DFT results

marrite (AgPbAsS3), As vacancy defect; r²SCAN with HSE06 band edges; zero phonon line (electron capture at charge 0): 1.16 eV; relaxation energy (electron capture at charge 0): 0.36 eV; mean phonon energy (electron capture at charge 0): 22 meV; lower bound on the Huang Rhys factor (electron capture at charge 0): 16.3; classical barrier to nonradiative capture (electron capture at charge 0): 0.45 eV; emission peak if radiative (electron capture at charge 0): 0.80 eV
HfMn6Al6 in Imm2; r2SCAN; states at Fermi level with spin-orbit coupling: 0.37 per eV per atom; cohesive energy with spin-orbit coupling: 3.89 eV/atom
LiTl2MnF6 in I4/mmm; r²SCAN+U; Curie temperature: 1.6 K; mean field temperature: 2.4 K; Curie Weiss temperature: 2.4 K; magnon bandwidth: 0.91 meV; spin wave stiffness: 1.3 meV Å²; exchange stiffness: 0.01 pJ/m
lanthanum copper phosphide (LaCu2P2) in I4/mmm; r2SCAN; volume: 17.1 Å³/atom
strontium lanthanum hydride (SrLa2H8) in Immm; r2SCAN; field gradient Vzz (Sr): 2.17 ×10²¹ V/m²; field gradient's asymmetry (Sr): 0.42; quadrupole coupling size (Sr): 16.0 MHz; highest NQR line (Sr): 2.63 MHz; field gradient Vzz (La): -5.52 ×10²¹ V/m²; field gradient's asymmetry (La): 0.20
cesium cadmium bromide (Cs3Cd2Br7) in I4/mmm; r²SCAN+rVV10; volume: 35.8 Å³/atom
Li2MgSiSe4 in Pmn21; r2SCAN; energy above hull: 0.0 meV/atom; cohesive energy: 3.60 eV/atom; density: 3.36 g/cm³
lanthanum copper germanide (La3Cu2Ge4) in C2/m; r2SCAN; formation energy: -0.82 eV/atom
hafnium tantalum fluoride (HfTaF6) in Fm-3m; TASK (remark: doubtful: a missing or small moment may come from starting with too little spin, or none); density of states within about 0.2 eV of the Fermi level: 1.154 states/eV per atom
RbHgSbCl6 in P312; r²SCAN+rVV10; hole mass (in the ab plane): 18 m_e; hole mass (along c): 6.5 m_e
calcium gallium oxide (Ca2Ga2O5) in Ima2, (1 1 0) facet, outermost layer half a layer of Ga, subsurface CaO, from the bulk band edges; r2SCAN; surface ionization energy: 5.64 eV
intermetallic LaYNiPt in Amm2; r2SCAN; elastic constant (C44): 26.4 GPa; elastic constant (C55): 34.6 GPa; elastic constant (C66): 26.7 GPa
KTc2O2F9 in P2/c; r²SCAN+rVV10; Curie Weiss temperature: 0.11 K
wurtzite CdTe, +1.5% equibiaxial strain in (11-20), other strain components zero; MS1; theoretical band gap: 0.82 eV; vs measured: CdTe (P63mc): band gap = 1.47 eV (film, UV-Vis absorption)
ScSbS3 in P21/m, at 300 K; r²SCAN+rVV10; median free path (heat carriers): 64 nm; median speed (heat carriers): 2.4 km/s; median lifetime (heat carriers): 25 ps
MnSO4·H2O in C2/c; r²SCAN+U; bulk over shear modulus: 2.23; longitudinal sound speed: 5.10 km/s; transverse sound speed: 2.70 km/s; mean sound speed: 3.02 km/s; Debye temperature: 407 K; minimum lattice thermal conductivity: 1.2 W/(m K)